First-principles data

r²SCAN+U predicts that O6 Sc3 W1 (space group Ibca) has a V/N of 12 Å^3/atom.
r²SCAN+rVV10 predicts that Mn1 Te5 Zn4 (space group I4̄) has a V/N of 29 Å^3/atom.
MS1 gives Sc6AlGaN2 (space group Fm-3m) a V/N of 17 Å^3/atom.
MACE-MPA-0+D3(BJ) (machine-learned potential) predicts that Bi2 O6 Te1 (space group Ccce) has a V/N of 15 Å^3/atom.
r²SCAN+D3(BJ) predicts that diarsenic triselenide (As₂Se₃) (space group R3̄m) ((0001) in-plane biaxial strain of +2.4%) has a V/N of 23 Å^3/atom. Experiment gives unstrained As2Se3 (P21/c) a volume of 25.62 Å³/atom (diffraction).
r²SCAN+rVV10 predicts that C₁₇H₁₁Cl₃N₂O₃ (space group P1̄) has a V/N of 11 Å^3/atom.
r2SCAN meta-GGA predicts that Fe1 Ni1 Ta4 (space group I422) has a V/N of 15 Å^3/atom.
GAM gives dimolybdenum boride (Mo₂B) (space group P3̄1m) a V/N of 13 Å^3/atom. Measurements on Mo2B (I4/mcm) find a volume of 12.15 Å³/atom (diffraction).
r²SCAN+rVV10 predicts that C₂₀H₂₀Cl₂CoN₄O₁₀ (space group P1̄) has a V/N of 10 Å^3/atom.
WC predicts that CsCaTlF4 (space group I4mm) has a V/N of 20 Å^3/atom.
r2SCAN meta-GGA gives Al2 C5 Mo2 W1 (space group R3m) a V/N of 10 Å^3/atom.
r2SCAN meta-GGA gives YCoC2 (space group Amm2) a V/N of 12 Å^3/atom.
r2SCAN meta-GGA predicts that B2 Fe1 Mn3 (space group Fmm2) ((001) in-plane biaxial strain of +2%) has a V/N of 9 Å^3/atom.
MS1 predicts that As1 La2 Se1 (space group P4/mmm) has a V/N of 29 Å^3/atom.
r²SCAN+rVV10 gives Cd1 Cl5 K3 (space group I4/mcm) a V/N of 28 Å^3/atom.
PET-MAD-S 1.6+D3(BJ) (machine-learned potential) predicts that Rb1 Rh1 Te2 (space group R3m) has a V/N of 29 Å^3/atom.